{"formula": "InGa3Al2N6", "sg": "R3", "xc": "PBE0", "theoretical maximum gap around the Fermi energy [eV]": 3.946, "theoretical occupied-unoccupied gap [eV]": 3.946}
{"formula": "K2Se3", "sg": "Cc", "xc": "HSE06@PBE", "theoretical maximum gap around the Fermi energy [eV]": 1.502, "theoretical occupied-unoccupied gap [eV]": 1.502}
{"formula": "Sb2S2BrI", "case": "Se dopant on an I site (SeI) in a sheet, 16.7% Se", "xc": "HSEsol", "theoretical maximum gap around the Fermi energy [eV]": 1.853, "theoretical occupied-unoccupied gap [eV]": 0.620, "net spin magnetic moment per cell [μB]": 1, "largest atomic spin magnetic moment [μB]": 0.347}
{"formula": "In2Al3P2As3", "sg": "Cm", "xc": "PBE+D3(BJ)", "theoretical maximum gap around the Fermi energy [eV]": 0.960, "theoretical occupied-unoccupied gap [eV]": 0.960}
{"formula": "SnGeO4", "sg": "Pmn21", "case": "neutral Ge vacancy defect (VGe), 24-atom cell", "xc": "GGA-PBEsol", "theoretical maximum gap around the Fermi energy [eV]": 1.145, "theoretical occupied-unoccupied gap [eV]": 0.000}
{"formula": "sodium indium tungstate (NaInW2O8)", "sg": "P2", "case": "neutral W vacancy defect (VW) (4-fold site), 24-atom cell", "xc": "HSE06+D3(BJ)-ATM", "theoretical maximum gap around the Fermi energy [eV]": 4.636, "theoretical occupied-unoccupied gap [eV]": 4.636}
{"formula": "YGaN2", "sg": "P-4m2", "xc": "GGA-PBEsol", "theoretical maximum gap around the Fermi energy [eV]": 0.373, "theoretical occupied-unoccupied gap [eV]": 0.373}
{"formula": "Ba2ZrSnO6", "sg": "P4/mmm", "case": "neutral native Zr interstitial (Zr(i)), 30-atom cell", "xc": "SCAN", "theoretical maximum gap around the Fermi energy [eV]": 2.421, "theoretical occupied-unoccupied gap [eV]": 0.934, "measured": "undoped BaZr0.5Sn0.5O3 (alloy, Pm-3m): band gap 4.2 eV (UV-vis diffuse reflectance at room temperature)"}
{"formula": "Y2Sc2InN5", "sg": "I4/mmm", "xc": "GGA-PBE", "theoretical maximum gap around the Fermi energy [eV]": 0.270, "theoretical occupied-unoccupied gap [eV]": 0.270}
{"formula": "MgZn5O6", "sg": "Cm", "case": "neutral O vacancy defect (VO) (site 5 of 6), 36-atom cell", "xc": "GGA-PBEsol", "theoretical maximum gap around the Fermi energy [eV]": 1.747, "theoretical occupied-unoccupied gap [eV]": 1.747}
{"formula": "Ba3BAsO3", "sg": "P63/mmc", "xc": "HSE06+D3(BJ)-ATM", "theoretical maximum gap around the Fermi energy [eV]": 2.311, "theoretical occupied-unoccupied gap [eV]": 2.311}
{"formula": "HfTiCl8", "sg": "P2", "xc": "HSE", "theoretical maximum gap around the Fermi energy [eV]": 3.661, "theoretical occupied-unoccupied gap [eV]": 3.661}